Computed values

Al4 As1 P2 Sb1 (Pmm2, #25), pressurized to 1 GPa by r2SCAN → V/N 22.8 Å³ per atom
Al1 O4 P1 (I-4, #82) by r2SCAN (remark: without LO-TO splitting) → highest-frequency Γ mode without LO–TO splitting 1117 cm-1
B6 Hf1 Sc2 (P6/mmm, #191) by r2SCAN → resistivity × MFP, worst axis 18.1 ×10⁻¹⁶ Ω m²
BeAu contact on GaN (0001) by r2SCAN → interfacial energy 0.56 J/m2
Sb1 Sc1 Se3 (P2_1/m, #11), antimony interstitial (Sb_i) by r²SCAN+rVV10 with HSE06 band edges (remark: further charges may be stable) → spectral width of the emission at room temperature (e⁻ capture, initial q = +3) 0.21 eV
Ca2NAt (P63/mmc) by r²SCAN shifted to the HSE06 gap → theoretical E_onset − Eg 0.15 eV, optical absorption edge at 10 μm⁻¹ (direct transitions only) 3.32 eV, α_dir(589 nm) 0.00 per μm, maximum theoretical PV efficiency for a 0.5-micrometer-thick absorber (direct absorption only) 8.6 %
Cd1 O5 Zn4 (R3m, #160), (0001) in-plane biaxial strain of +1% by DD-r²SCANH → theoretical smallest valence-to-conduction band gap at the same k-point 2.244 eV
TlHgCl3 (Pnma) by r²SCAN+rVV10 → E above hull 0.0 meV per atom, E_coh 2.43 eV atom⁻¹, calculated density 6.34 g cm⁻³, DFT+SOC formation energy -0.979 eV atom⁻¹
C7H9N3O4 (P-1) by r²SCAN+rVV10 → conduction-band effective mass at 3° to the b direction 2.2 m_e, electron effective mass at 6° from the a axis 11 m_e, electron effective mass at 3° from the normal to the ab plane 43 m_e
Li1 Na1 Se1 (Pnma, #62), at T = 300 K by r2SCAN → cutoff frequency for 50% of the phonon heat transport 68 cm-1, cutoff frequency for 90% of the phonon heat transport 115 cm-1
Fe1 P1 Sc1 (Pnma, #62), double counting: fixed, kelvin: 600 by r²SCAN+DMFT at 600 K with a fixed double counting → DMFT magnetic-ion character of the band-edge states (lesser of the two edge values, 0 if there is no gap or a broad band defines it) 0.00 %
C6H10S6 (C2), at 6 GPa by LDA → theoretical smallest valence-to-conduction band gap at the same k-point 1.496 eV
NbI5 (P-1) by r²SCAN+D4 → formation enthalpy -0.54 eV atom⁻¹; vs measured: NbI5 (phase not stated): formation enthalpy = -270.47 kJ/mol, or -0.46721 eV/atom (298 K)
Li1 Mn1 O6 Pu1 (P-31c, #163) by r²SCAN+U → V/N 11.6 Å³ per atom
Fe (110) [Im-3m]/NiS (11-20) [R3m] junction by r²SCAN+rVV10 → W_sep 3.13 J/m2, smallest cross-interface atomic separation 2.25 Å, Φ(Fe) − Φ(NiS) -0.61 eV
Sc13Zr3 (Amm2) by r2SCAN → compression modulus 62 GPa
Fe1 Ni1 Pd1 Rh1 (Pmmm, #47) by r2SCAN → saturation magnetization 1.21 T, DOS spin polarization at EF -26 %
Ca1 Ce1 Cu2 Ge2 (P-3m1, #164) by r2SCAN → EFG Vzz (Ca) -1.06 ×10²¹ V/m², electric field gradient asymmetry η at the calcium nucleus 0.06, unsigned quadrupole coupling constant (QCC) of Ca 1.04 MHz, highest Ca NQR frequency 0.223 MHz, EFG Vzz (Cu) 7.57 ×10²¹ V/m², electric field gradient asymmetry η at the copper nucleus 0.01
P2 Sc1 Ti2 Zr1 (I4mm, #107), (100) surface plane, 3.7 Å thick film by LDA (remark: doubtful: it includes the strain energy of another functional's geometry) → γ_surf 2.25 J/m2
Y2Rh4Ga3 (Cmce) by r2SCAN → EFG Vzz (Y) -3.29 ×10²¹ V/m², electric field gradient asymmetry η at the yttrium nucleus 0.37
Cd2 Se1 Te2 Zn1 (Cmc2_1, #36), positive charge carriers (holes) by r²SCAN with spin–orbit coupling → Seebeck coefficient α for a doping density of 1e+18/cm³ at room temperature 413 μV/K, Seebeck coefficient α for a doping density of 1e+19/cm³ at room temperature 232 μV/K, Seebeck coefficient α for a doping density of 1e+20/cm³ at room temperature 114 μV/K, Seebeck coefficient α for a doping density of 1e+21/cm³ at room temperature 33 μV/K
Cr2 Pd9 Sn1 (P4/mmm, #123) by r2SCAN → Cr 3d electron count per atom (filled states) 4.8, centre of gravity of the occupied Cr 3d states with respect to the Fermi energy -1.80 eV, Pd 4d electron count per atom (filled states) 9.3, centre of gravity of the occupied Pd 4d states with respect to the Fermi energy -2.79 eV, Sn 5s electron count per atom (filled states) 1.4, centre of gravity of the occupied Sn 5s states with respect to the Fermi energy -7.80 eV
Y1 Zn2 Zr1 (Fm-3m, #225), scandium incorporated on the yttrium sublattice (Sc_Y), 1-in-8 replacement by PBEsol → substitution energy E_sub -0.17 eV
Ba3 Pt1 Sr6 (R-3m, #166) by r2SCAN → EFG Vzz (Ba) 2.70 ×10²¹ V/m², electric field gradient asymmetry η at the barium nucleus 0.20, unsigned quadrupole coupling constant (QCC) of Ba 15.4 MHz, highest Ba NQR frequency 7.75 MHz
InGa3PSb2As (Pmm2) by PBEsol → lowest optical-branch frequency at the BZ center (negative for an imaginary mode) 49.39 cm-1
K2 O3 Sn1 (Pnma, #62) by r2SCAN → theoretical minimum vertical band gap in the presence of SOC 2.91 eV
Ga1 N2 Ti4 (Cmcm, #63) by r2SCAN → unsigned quadrupole coupling constant (QCC) of N 0.416 MHz, highest N NQR frequency 0.370 MHz
Mn3 Si1 (P6_3/mmc, #194) by SCAN+rVV10 (remark: not the ground state) → average DOS within approximately ±0.2 eV of the Fermi level 0.616 states/eV per atom, spin polarisation near the Fermi level -35.51 %, maximum local spin moment 1.716 μB; vs measured: Mn3 Si1 (Fm-3m): ordered moment = 1.72 μB (single crystal, for Mn, single-crystal neutron diffraction)
Ir2 Si2 Zr1 (I4/mmm, #139) by r2SCAN → absorptive part of the interband relative permittivity at 0.5 eV 24, absorptive part of the interband relative permittivity at 0.75 eV 25, absorptive part of the interband relative permittivity at 1 eV 23, absorptive part of the interband relative permittivity at 1.25 eV 26, absorptive part of the interband relative permittivity at 1.5 eV 23, absorptive part of the interband relative permittivity at 2 eV 16
gunningite (ZnSO4·H2O), (010) surface plane, terminated by half a plane of Zn over 2 O, from the bulk band edges by HSE06 → VBM depth below vacuum 9.24 eV
C1 Cu1 N1 O1 (Pm, #6) by rev-vdW-DF2 (remark: without LO-TO splitting) → highest-frequency Γ mode without LO–TO splitting 2113 cm-1
MoSe2 (0001) [P6_3/mmc]/GeTe (111) [Fm-3m] junction by r²SCAN+rVV10 → W_sep 0.330 J/m2, smallest cross-interface atomic separation 3.13 Å, interface dipole (ID) -0.0427 eV